Calculated properties

strontium titanium trioxide in P63/mmc, ε_biax = +3.6% in the (0001) plane, all other strains zero
functional: PET-OMAD-S (machine-learned potential)
strain energy: 32.10 meV per atom
mean biaxial stress (tension positive): 10.90 GPa

cubic perovskite barium lead oxide
functional: r2SCAN+rVV10
volume per atom: 15.6 Å^3/atom
lab value: BaPbO3 (C2/m): volume = 15.47 Å³/atom (diffraction)

USrON2 in P4/mmm
functional: r²SCAN
high-frequency relative permittivity: 8.81
frequency of the lowest-lying optical mode: 39 cm-1
maximum phonon frequency ω_max at Γ (with NAC): 802 cm-1
frequency of Sr vibrating in phase with its periodic images: 85 cm-1

CdI2-type germanium disulphide, non-spin-polarized
functional: HSE06+D3
volume per atom: 18.7 Å^3/atom
lab value: GeS2 (I-42d): volume = 22.88 Å³/atom (diffraction)

Al4Sb2O9 in P-3c1
functional: r²SCAN
crystallographic density Dx: 4.31 g/cm^3
energy above the lowest-energy combination of other phases: 33 meV per atom
cohesive energy per atom: 5.66 eV/atom

lithium tetrachloroiodate in P-1
functional: HSE06
calculated bandgap energy: 3.17 eV

RbVI3 in P63/mmc
functional: r²SCAN
formation energy from the elements: -1.21 eV/atom

CrIr3 in Pm-3m, no spin
functional: PBE
crystallographic density Dx: 18.90 g/cm^3
cohesive energy per atom: 6.71 eV/atom
DOS(EF): 1.12 per eV per atom

K2Ti2O5 in C2/m
functional: r2SCAN+rVV10
total magnetic moment per atom: 0.00 Bohr magnetons per atom

Ti3ZrN4 in Pm-3m, neutral N-site vacancy (next to 6 Ti), 32-site supercell, all Δμ = 0 relative to the elemental phases
functional: PBEsol
ΔEf: 2.58 eV

AlBe2Cu2Y in Cmmm
functional: r²SCAN
r2SCAN square-wire resistivity ρ (w = 8 nm, T = 300 K): 20.7 μΩ cm

willemite-II trisilicon tetranitride
functional: PBE
formation energy from the elements: -0.96 eV/atom
lab value: Si3N4 (phase not stated): formation enthalpy = -787.8 kJ/mol (298.15 K)

3C-metallic silver, +4.5% [001]/[110] shear strain
functional: PBEsol
calculated bandgap energy: 0.00 eV
lab value: unstrained Ag (Fm-3m): band gap = 0 eV (a metal, no gap)

wurtzite indium monoarsenide in P63mc
functional: PBE
volume per atom: 29.6 Å^3/atom
lab value: InAs (F-43m): volume = 27.79 Å³/atom (diffraction)

HgHfCs2Po4 in I-42m
functional: r2SCAN+rVV10
crystallographic density Dx: 7.61 g/cm^3
cohesive energy per atom: 3.06 eV/atom

CaReO3 in P-1
functional: r²SCAN
formation energy from the elements: -2.21 eV/atom